Simulation summary

Calculations on Zn3Hg2Pt in P4/mmm, tetragonal with DFT (r2SCAN) yield a cell volume per atom of 17.1 Å3/atom.
Experimentally, LaNbO4 (C2/c) has a volume of 13.85 Å³/atom (diffraction). With DFT (r2SCAN), we obtain for fergusonite lanthanum niobate in C2/c, monoclinic a cell volume per atom of 14.0 Å3/atom.
With r2SCAN+rVV10, we obtain for C7H5ClO3 in P21/c, monoclinic a cell volume per atom of 10.3 Å3/atom.
With DFT (r2SCAN), we obtain for InAlAg2O4 in C2/m, monoclinic a cell volume per atom of 12.8 Å3/atom.
Calculations on Ni2YLa2 in Cmmm, orthorhombic with MACE-MPA-0 (machine-learned potential) yield a cell volume per atom of 25.1 Å3/atom.
With DFT (r2SCAN), we obtain for Sc2MnGa3 in P63/mmc a cell volume per atom of 17.1 Å3/atom.
With DFT (r2SCAN), we obtain for CaBi4Cu3O12 in Im-3 a cell volume per atom of 13.2 Å3/atom.
Calculations on zirconium disulfide in P63mc, hexagonal (uniaxial strain ∥ [0001]: +3.6%) with HSE06+D3 yield a cell volume per atom of 24.3 Å3/atom.
With DFT (PBEsol), we obtain for half-Heusler RhHfAs a cell volume per atom of 18.1 Å3/atom.
With DFT (r2SCAN), we obtain for Zn3Ir2Hf3 in P-62m, hexagonal a cell volume per atom of 17.8 Å3/atom.
With optPBE-vdW, we obtain for Hf2CBi in P63/mmc, hexagonal a cell volume per atom of 18.5 Å3/atom.
With DFT (r2SCAN), we obtain for MoGdO4Cl in C2/m, monoclinic a cell volume per atom of 17.8 Å3/atom.
Measurements on V5Ge3 (P63/mcm) find a volume of 14.23 Å³/atom (diffraction). Calculations on V5Ge3 in I4/mcm, tetragonal with SCAN yield a cell volume per atom of 13.6 Å3/atom.
Experiment gives Ag5SbS4 (Cmc21) a volume of 20.80 Å³/atom (diffraction). With DFT (r2SCAN), we obtain for Ag5SbS4 in Immm, orthorhombic a cell volume per atom of 21.0 Å3/atom.
With DFT (r2SCAN), we obtain for CrTm2O6 in C2/c, monoclinic a cell volume per atom of 11.7 Å3/atom.
With DFT (r2SCAN), we obtain for Ba3RuO5 in P4/ncc a cell volume per atom of 18.2 Å3/atom.
Calculations on Au2Ag in I4/mmm with DFT (PBEsol) yield a cell volume per atom of 17.0 Å3/atom.
Calculations on PaBr11 in P-1, triclinic with r2SCAN+rVV10 yield a cell volume per atom of 35.5 Å3/atom.
Calculations on CuAgSi in P-6m2, hexagonal with DFT (PBEsol) yield a cell volume per atom of 14.3 Å3/atom.
Calculations on RbTlGeSeS2 in C2/m with r2SCAN+rVV10 yield a cell volume per atom of 29.2 Å3/atom.
With DFT (r2SCAN), we obtain for ZnCu3Hf in P21/m, monoclinic a cell volume per atom of 13.9 Å3/atom.
Calculations on pyrochlore La2Hf2O7 in Fd-3m with hybrid DFT (HSE06) yield a cell volume per atom of 14.2 Å3/atom.
Calculations on GaInZnCu4Mn in P4/mmm, tetragonal ((1,1) superlattice) with MACE-MPA-0 (machine-learned potential) (remark: doubtful: it relaxed to a cell whose proportions differ from the given one's by over 8%) yield a cell volume per atom of 14.2 Å3/atom.
Calculations on ZrBaN2 in P4/nmm, tetragonal with MS0 yield a cell volume per atom of 18.2 Å3/atom.